According to PBEsol+D3(BJ), Ba3S2Te (space group P-3m1) has an E_f of -2.1 eV/atom.

According to r2SCAN+rVV10, Na2Pb(OH)6 (space group R-3) has a nearest-neighbour O–H distance of 0.97 Å, a nearest-neighbour Pb–O distance of 2.18 Å and a nearest-neighbour Na–O distance of 2.37 Å.

According to PBEsol, Hf2V3Pt (space group R-3m) (+1.5% uniaxial strain along [0001], other dimensions held) has a DOS near E_F (about ±0.2 eV) of 0.801 states/eV per atom, a total energy per atom referenced to zero strain of 3.498 meV atom⁻¹ and a uniaxial stress (+ tensile, − compressive) of 4.745 GPa.

At the r2SCAN level, the barium niobium nitride Ba₁₆Nb₅N₁₉ (space group #2) shows a C45 of 5.4 GPa, a C46 of 4.6 GPa and a C56 of -1.4 GPa.

At the r2SCAN+D3(BJ) level, BeTe (beryllium telluride) (space group #225) shows a DOS near E_F (about ±0.2 eV) of 0.274 states/eV per atom, a Fermi velocity averaged over the Fermi surface of 6.903 10⁵ m/s and an energy difference ΔE with respect to the zincblende phase of 562.9 meV atom⁻¹.

At the r2SCAN level, the lanthanum palladium zinc germanide La₂Pd₄Zn₃Ge (space group #115) shows a La-5d N(E_F) per eV per La atom of 0.95, a La-4f N(E_F) per eV per La atom of 0.092, a Pd-4d N(E_F) per eV per Pd atom of 0.17, a Zn-3d N(E_F) per eV per Zn atom of 0.008, a Ge-4s N(E_F) per eV per Ge atom of 0.014 and a Ge-4p N(E_F) per eV per Ge atom of 0.51.

At the r2SCAN level, Ba₄AuZn₃ intermetallic (space group #25) shows a calculated energy gap including spin-orbit interaction of 0.00 eV.

At the r2SCAN+rVV10 level, pyrite-type NiSe2 (space group Pa-3) shows a cell volume per atom of 18 Å^3/atom. Experiment gives it a volume of 17.65 Å³/atom (diffraction).

At the PBEsol level, SrIn₄ intermetallic (space group #139) shows a DOS near E_F (about ±0.2 eV) of 0.243 states/eV per atom.

At the SCAN+rVV10 level, In₂GaPSb₂ (space group #156) shows a calculated band gap of 0.0 eV.

According to r2SCAN+rVV10, the gold tantalum sulfide AuTa₂S₆ (space group #12) has a modulus of rigidity of 26.9 GPa, a Young's modulus E of 68.1 GPa, a Poisson ratio of 0.26, a volumetric mass density of 6.97 g/cm^3, a bulk modulus B of 33.4 GPa and a Ranganathan–Ostoja-Starzewski anisotropy index of 5.4.

At the Slack's formula on r2SCAN's elastic constants level, MgZnO2 (space group P3m1) shows a lattice thermal conductivity at 300 K from the Slack model of 7.0 W/m-K.

According to LDA, Si₃H₁₂AlN (space group #160) has a conduction-band effective mass of 1.04 m_0.

According to r2SCAN, Sn₃GeO₅ (space group #4) has a position of the strongest infrared absorption band of 518 1/cm, a maximum IR mode intensity of 928 km/mol, a total infrared intensity of 7778 km/mol and a maximum polar-mode LO frequency ω_LO of 760 1/cm.

At the r2SCAN level, Ba₂Ga₅Sn₃ intermetallic (space group #15) shows a C44 of 28.9 GPa, a C55 of 15.1 GPa, a C66 of 35.7 GPa, a C15 of 11.1 GPa, a C25 of -2.7 GPa and a C35 of -9.2 GPa.

At the DD-RSH-CAM+SOC level, the radium strontium tungsten oxide Ra₂SrWO₆ (space group #12) shows a calculated band gap of 5.6 eV.